Laboratory data

Al2O3 (corundum, R-3c, hexagonal axes, 30 atoms per cell, 298 K) | measured | cell volume 253.4 Å³, or 8.45 Å³ per atom
FeH10N2Cl5O (Pnma, Z = 4, diffraction) | measured | cell volume 955.4 Å³, or 12.57 Å³ per atom
RbClO4 (HO5 type (cubic), F-43m, 24 atoms per cell, 513 K) | measured | cell volume 453 Å³, or 18.87 Å³ per atom
KCdCO3F (P-6m2, 7 atoms per cell, 293 K, diffraction) | measured | cell volume 101.1 Å³, or 14.44 Å³ per atom
DyCo2Ge2 (I4/mmm, 10 atoms per cell, powder X-ray diffraction) | measured | cell volume 158.9 Å³, or 15.89 Å³ per atom
LiF (Fm-3m, 8 atoms per cell, single crystal, equal to 2d of 200 planes) | measured | cell volume 65.35 Å³, or 8.17 Å³ per atom
KSrPO4 (Pnma, 28 atoms per cell, powder XRD) | measured | cell volume 392.3 Å³, or 14.01 Å³ per atom
Ba2P2O7 (Pnma, 44 atoms per cell, 298 K, diffraction) | measured | cell volume 718.7 Å³, or 16.33 Å³ per atom
TbB6 (Pm-3m, Z = 1, 300 K, X-ray diffraction) | measured | cell volume 69.06 Å³, or 9.87 Å³ per atom
Li2Sm5Sn7 (P212121, Z = 4, 200 K, diffraction) | measured | cell volume 1433 Å³, or 25.59 Å³ per atom
CaO (B1, Fm-3m, 8 atoms per cell, 298 K, recovered after high-pressure laser heating, powder XRD) | measured | cell volume 111.8 Å³, or 13.98 Å³ per atom
AgMg (CsCl type (B2), Pm-3m, Z = 1) | measured | cell volume 35.51 Å³, or 17.76 Å³ per atom
Ba2CdReO6 (Fm-3m, 40 atoms per cell, 300 K, powder X-ray diffraction) | measured | cell volume 577 Å³, or 14.43 Å³ per atom
SmMnSi (P4/nmm, 6 atoms per cell, powder X-ray diffraction) | measured | cell volume 118.8 Å³, or 19.80 Å³ per atom
Na3InS3 (C2/c, Z = 8, diffraction) | measured | cell volume 1402 Å³, or 25.03 Å³ per atom
Rb2Be3Cd2F12 (P213, 76 atoms per cell, diffraction) | measured | cell volume 1120 Å³, or 14.74 Å³ per atom
LuRu3C (Pm-3m, Z = 1, powder) | measured | cell volume 69.22 Å³, or 13.84 Å³ per atom
V3Pt (A15, Pm-3n, 8 atoms per cell) | measured | cell volume 111.8 Å³, or 13.97 Å³ per atom
TbHg3 (Ni3Sn type, P63/mmc, 8 atoms per cell) | measured | cell volume 182.4 Å³, or 22.80 Å³ per atom
TmCo2B2C (I4/mmm, Z = 2, 298 K) | measured | cell volume 128.4 Å³, or 10.70 Å³ per atom
Bi4Si3O12 (eulytite, I-43d, Z = 4) | measured | cell volume 1083 Å³, or 14.25 Å³ per atom
Sr3Nd2B4O12 (Pna21, 84 atoms per cell, diffraction) | measured | cell volume 1050 Å³, or 12.50 Å³ per atom
Ti2Co (Fd-3m, 96 atoms per cell, 295 K, powder XRD) | measured | cell volume 1435 Å³, or 14.94 Å³ per atom
Ag2CoInF7 (Imma, Z = 4, powder) | measured | cell volume 634.9 Å³, or 14.43 Å³ per atom
UMn2Ge2 (I4/mmm, 10 atoms per cell, diffraction) | measured | cell volume 171.2 Å³, or 17.12 Å³ per atom
C7H4AgN4 (P-1, 32 atoms per cell, 293 K, diffraction) | measured | cell volume 375 Å³, or 11.72 Å³ per atom
Ba2SnO4 (I4/mmm, Z = 2, powder X-ray diffraction) | measured | cell volume 228.4 Å³, or 16.32 Å³ per atom
Cr2GaC (P63/mmc, 8 atoms per cell) | measured | cell volume 90.58 Å³, or 11.32 Å³ per atom
LiCdVF6 (P-31c, 18 atoms per cell, powder X-ray diffraction) | measured | cell volume 217 Å³, or 12.05 Å³ per atom
NaCl (Fm-3m, Z = 4, 293 K, diffraction) | measured | cell volume 175.9 Å³, or 21.99 Å³ per atom
Al3Nb (D0_22, I4/mmm, 8 atoms per cell, polycrystal, about 0.9 at.% Ni dissolved, X-ray diffraction) | measured | cell volume 126.2 Å³, or 15.78 Å³ per atom
Mg2SiO4 (Imma, 56 atoms per cell, diffraction) | measured | cell volume 539.3 Å³, or 9.63 Å³ per atom